Crystal & Space group & System & measured & Theory & Remark & Result \\
\hline
tetragonal V₂SrTl₄O₈ & I4₁/a, no. 88 & - & - & r2SCAN+rVV10 & - & density 7.12 g/cm^3; cohesive energy per atom 5.01 eV per atom \\
monoclinic GeSO₃F₄ & C2, no. 5 & - & - & DFT-HSE06 & - & calculated smallest direct band-gap energy Eg,dir 6.55 eV \\
monoclinic VFe₂O₅ & Cc, no. 9 & - & - & r2SCAN+U & - & max. AM spin splitting 0.19 eV; average AM spin splitting 0.026 eV; E(lowest non-altermagnetic order) − E(lowest altermagnetic order) 29.1 meV per magnetic atom \\
orthorhombic Hg₂Cu₃S₂Cl₃ & Imm2, no. 44 & - & - & DFT-HSE06 & - & calculated smallest direct band-gap energy Eg,dir 1.08 eV \\
rhombohedral WCdSr₂O₆ & R3̄, no. 148 & - & - & r2SCAN+rVV10 & - & density 6.96 g/cm^3; ΔE vs. competing phases 13 meV atom⁻¹; cohesive energy per atom 5.75 eV per atom \\
KBi(IO3)4 & Pnc2 & - & - & r2SCAN+rVV10 & - & net magnetic moment μ 0.00 μB/atom \\
tetragonal Ba₂SeS & P4/mmm, no. 123 & - & - & HSE06@PBE & - & calculated band gap 2.80 eV \\
K2CoI3F & C2/m & - & - & the learned potential PET-OMATPES, at its own relaxed structure and not DFT's & - & volume V after geometry optimisation with a machine-learned force field 37.98 Å^3/atom; MLIP formation energy (MLIP-relaxed structures) -1.518 eV per atom; formation energy with respect to competing phases, with relaxations and energies from the same ML interatomic potential 45 meV atom⁻¹ \\
monoclinic NiW₂P₃ & C2/m, no. 12 & - & - & DFT-r2SCAN & - & density 10.26 g/cm^3; ΔE vs. competing phases 45 meV atom⁻¹; cohesive energy per atom 5.56 eV per atom; N(EF) 0.37 per eV per atom \\
trigonal Ga₂NP & P3m1, no. 156 & substitutional S impurity at the N site (site 1 of 2), substituted fraction x = 1/8 & - & DFT-r2SCAN & - & lattice parameter a 3.588 Å; lattice constant c 11.66 Å; mean dopant–neighbour distance over the 4 closest atoms 2.406 Å; relative change in mean atomic volume 4.170 % \\
K2VF7 & Imm2 & - & - & r2SCAN+rVV10 & - & mean atomic volume 16.8 Å^3/atom \\
monoclinic Cu₅Se₂S₁₀ & P2/m, no. 10 & - & - & r2SCAN+rVV10 & - & E_form -0.15 eV per atom \\
LiZnP & F-43m & -0.5% uniaxial strain along [001] & unstrained LiZnP (F-43m): volume = 16.08 Å³/atom (diffraction) & r2SCAN+D3(BJ) & - & mean atomic volume 15.0 Å^3/atom \\
monoclinic ZrSe₃ (zirconium triselenide) & P2₁/m, no. 11 & sheet, 1 layer thick & - & PBE+D3(BJ) & - & energy of cleavage 0.43 J m⁻² \\
hexagonal Tl₆BaK₂ & P6₃/m, no. 176 & - & - & DFT-r2SCAN & - & density 7.87 g/cm^3; cohesive energy per atom 2.06 eV per atom; N(EF) 0.57 per eV per atom \\
monoclinic SnAuP & Cc, no. 9 & - & - & optB86b-vdW & - & calculated band gap 0.28 eV \\
rhombohedral Tl₂BH₄Cl & R3m, no. 160 & - & - & DD-r2SCANH with spin-orbit coupling & - & energy by which the lowest direct gap exceeds the band gap with the DD-r2SCANH functional 0.01 eV \\
In4Al3P5As2 & Cm & neutral As vacancy (next to 3 Al and 1 In), 42-atom cell, from the pure elements & - & DFT-PBE & doubtful: it includes the strain energy of another functional's geometry & formation enthalpy 3.41 eV \\
tetragonal CuAgB₂S₄ & I4̄, no. 82 & - & - & DFT-r2SCAN & - & mean atomic volume 15.2 Å^3/atom \\
B3 aluminium phosphide & - & ε_[001] = +1%, uniaxial & - & DFT-PBE & - & conduction-band effective mass 0.33 m_0 \\
Lu2Hf2BS3 & P-3m1 & no spin & - & DFT-PBE & - & density 9.50 g/cm^3; cohesive energy per atom 6.04 eV per atom; N(EF) 0.42 per eV per atom \\
wurtzite BP & P63mc & - & BP (F-43m): smallest direct gap = 4.25 eV (film, photo- and electroreflectance); BP (cubic, F-43m): density = 2.97 g/cm³ (theoretical density) & DFT-HSE06 & - & calculated smallest direct band-gap energy Eg,dir 3.62 eV; density 3.00 g/cm^3; ΔE vs. competing phases 13 meV atom⁻¹ \\
ScAlB2O6 & C2/c & - & - & DFT-r2SCAN & - & density 3.90 g/cm^3; ΔE vs. competing phases 4 meV atom⁻¹; cohesive energy per atom 6.82 eV per atom \\
orthorhombic CrLiPO₄ & Pnma, no. 62 & - & - & DFT-HSE06 & - & calculated band gap 3.76 eV \\
Tl9CeTe6 & I4/m & - & - & DFT-r2SCAN & - & max. atomic moment 1.05 Bohr magnetons; Js 0.02 T; magnetic energy difference ΔE = E_other − EFM (lowest-energy other order) 0.0 meV per magnetic atom \\
Li13Ni2N4 & P3m1 & - & - & DFT-r2SCAN & - & net magnetic moment μ 0.00 μB/atom \\
hexagonal PdRuTc₂ & P6₃/mmc, no. 194 & - & - & DFT-r2SCAN & - & mean atomic volume 14.1 Å^3/atom \\
hexagonal RhRu₂TcB₆ & P6̄m2, no. 187 & - & - & DFT-r2SCAN & - & density 8.25 g/cm^3; ΔE vs. competing phases 31 meV atom⁻¹; cohesive energy per atom 6.52 eV per atom; N(EF) 0.27 per eV per atom \\
rhombohedral RhAl (rhodium aluminide) & R3̄m, no. 166 & - & - & DFT-PBEsol & doubtful & DOS within ~0.4 eV of EF 0.286 states/eV per atom \\
alpha-Ti & P63/mmc & -0.5% biaxial strain in the (0001) plane & - & MACE-MPA-0 (machine-learned potential) & - & min. optical phonon freq. at Γ (imag. as negative) 112.5 1/cm \\
cubic MgH₂ (magnesium hydride) & Pa3̄, no. 205 & temperature: 300, carriers: holes, doping: 19 & - & AMSET in r2SCAN with spin-orbit coupling & - & μp at room temperature from AMSET 74 cm²/(V s); Seebeck coefficient calculated with AMSET at room temperature and a hole concentration of 10¹⁹ cm⁻³ 203 uV/K; AMSET power factor S²σ at optimal hole doping at room temperature 6.2 μW/(cm K²) \\
orthorhombic Co₄CaSrAs₄ & Cmmm, no. 65 & - & - & DFT-r2SCAN & - & density 6.37 g/cm^3; ΔE vs. competing phases 13 meV atom⁻¹; cohesive energy per atom 4.02 eV per atom; N(EF) 0.50 per eV per atom \\